Computed values

DFT (PBEsol) gives YSc4InN6 (P3m1) an elastic constant C13 of 98.94 GPa, an elastic constant C33 of 390.6 GPa, an elastic constant C44 of 117.5 GPa, a Poisson's ratio (Hill average) of 0.228, a longitudinal speed of sound in a polycrystal of 8.295 km/s and a transverse speed of sound in a polycrystal of 4.923 km/s.
WC predicts that Zn₅MgS₆ (C2/m) (remark: doubtful: it includes the strain energy of another functional's geometry) has a formation energy of -0.71 eV/atom.
DFT (r2SCAN) predicts that AuBe5-type GdCu₅ has an electrons per atom (filled shells, Gd 5d) of 2.7, a band centre from the Fermi level (filled shells, Gd 5d) of -2.76 eV, an electrons per atom (filled shells, Gd 4f) of 7.1, a band centre from the Fermi level (filled shells, Gd 4f) of -4.94 eV, an electrons per atom (filled shells, Cu 3d) of 9.7 and a band centre from the Fermi level (filled shells, Cu 3d) of -3.07 eV.
DFT (r2SCAN) predicts that AgCrTiS4 (Cm) has a hole mass (at 14° from the normal to the ab plane) of 0.40 m_e, a hole mass (along b) of 1.3 m_e and a hole mass (at 14° from a) of 1.6 m_e.
r2SCAN+rVV10 gives Ba₂Cu₂S₃ (C2/m) a volume of 25.4 Å³/atom.
r2SCAN+rVV10 gives Cmcm ScSi(010)/P4₂/mbc PdSe(100) a shortest distance across of 2.32 Å and an interface dipole of -2.73 eV.
DFT (r2SCAN) gives In₂TeO₆ (indium tellurate) (P321) a density of 6.76 g/cm³, an energy above competing phases of -96 meV/atom and a cohesive energy of 4.26 eV/atom.
r2SCAN+U gives BaV(SO₄)₂ (R3̄) a Curie temperature of 2.0 K, a mean field temperature of 3.6 K, a Curie Weiss temperature of 3.6 K, a magnon bandwidth of 0.92 meV, a spin wave stiffness of 1.3 meV Å² and an exchange stiffness of 0.01 pJ/m.
r2SCAN+rVV10 predicts that Sr₃Ir₂Sb₃ (Cmcm) has a formation energy of -0.81 eV/atom.
DFT (r2SCAN) gives ScCu₆Ga₆ (Immm) an absorption of a small sphere in water (400 to 700 nm) of 11 μm²/μm³ and an absorption of a small sphere in water (700 to 1350 nm) of 4.5 μm²/μm³.
DFT (r2SCAN) predicts that PbHgSe₂ (P4/mmm) has a lattice constant a of 4.061 Å, a lattice constant c of 13.11 Å, a density of 8.692 g/cm³ and a mean distance to the nearest neighbour of 2.912 Å.
DFT (r2SCAN) gives ZrMoMn₄ (F4̄3m) a nearest neighbours (Mn–Mn) of 2.52 Å, a nearest neighbours (Mo–Mn) of 2.96 Å and a nearest neighbours (Zr–Mn) of 2.96 Å.
rVV10 gives EuTiO3 (Pm-3m) an elastic constant C33 of 331 GPa, an elastic constant C44 of 92.4 GPa and an elastic constant C66 of 92.4 GPa. Experiment gives EuTiO3 (Pm-3m) a C44 of 116.3 GPa (cubic perovskite, single crystal, 288 K, resonant ultrasound spectroscopy).
DFT (r2SCAN) gives Ti₃RuPt₂Si₃ (P3m1) a formation energy of -0.54 eV/atom.
r2SCAN+rVV10 predicts that C₁₄H₁₉NO₂ (P2₁) has an electrons per atom (filled shells, N 2p) of 3.4 and a band centre from the valence band top (filled shells, N 2p) of -4.52 eV.
v2-sregTM gives ZrCd (P4/nmm) a calculated band gap of 0.00 eV.
r2SCAN+rVV10 with HSE06 band edges gives a Li substitutional on Zn in ordered Mg₀.₅Zn₀.₅Se (Pmc2₁) (remark: further charges may be stable) a transition level above valence band (0/-1) of 0.57 eV and a transition level below conduction band (0/-1) of 2.43 eV.
DFT (r2SCAN) predicts that Y2Rh3Ga9 (Cmcm) has a nearest neighbours (Rh–Ga) of 2.56 Å and a nearest neighbours (Y–Ga) of 3.00 Å.
DFT (r2SCAN) predicts that Ba₃Np₂N₆ (I4/mmm) has a states at Fermi level with spin-orbit coupling of 0.37 per eV per atom.
HSE06 with spin–orbit coupling gives holes in Th₃P₄ (thorium(IV) phosphide) (I4̄3d) a Seebeck coefficient at 900 K (doping 1e+18 per cm³) of -63 μV/K, a Seebeck coefficient at 900 K (doping 1e+19 per cm³) of 266 μV/K, a Seebeck coefficient at 900 K (doping 1e+20 per cm³) of 343 μV/K and a Seebeck coefficient at 900 K (doping 1e+21 per cm³) of 167 μV/K.
r2SCAN+U gives CoMn₂Fe₃(PO₄)₆ (P1) a mean Bader charge (Co) of 1.87 e, a mean Bader charge (Mn) of 1.93 e, a mean Bader charge (Fe) of 2.05 e, a mean Bader charge (P) of 3.90 e and a mean Bader charge (O) of -1.47 e.
DFT (PBEsol) gives ordered W₀.₅Mo₀.₅Si₀.₅Ge₁.₅ (Cm) (-0.5% uniaxial strain along [100]) a density of states within about 0.2 eV of the Fermi level of 0.193 states/eV per atom, an energy relative to the unstrained cell of 0.417 meV/atom and a uniaxial stress, positive in tension of -1.955 GPa.
r2SCAN+SOC gives W₄CuAl₃ (P3m1) a calculated band gap of 0.00 eV.
hybrid DFT (HSE06) predicts that HfGeO₄ (hafnium germanate) (I4̄m2) has a calculated smallest direct gap of 5.239 eV, a shear modulus (Hill average) of 66.00 GPa, a Young's modulus (Hill average) of 178.2 GPa, an elastic constant C11 of 338.2 GPa, an elastic constant C12 of 112.6 GPa and an elastic constant C13 of 149.6 GPa.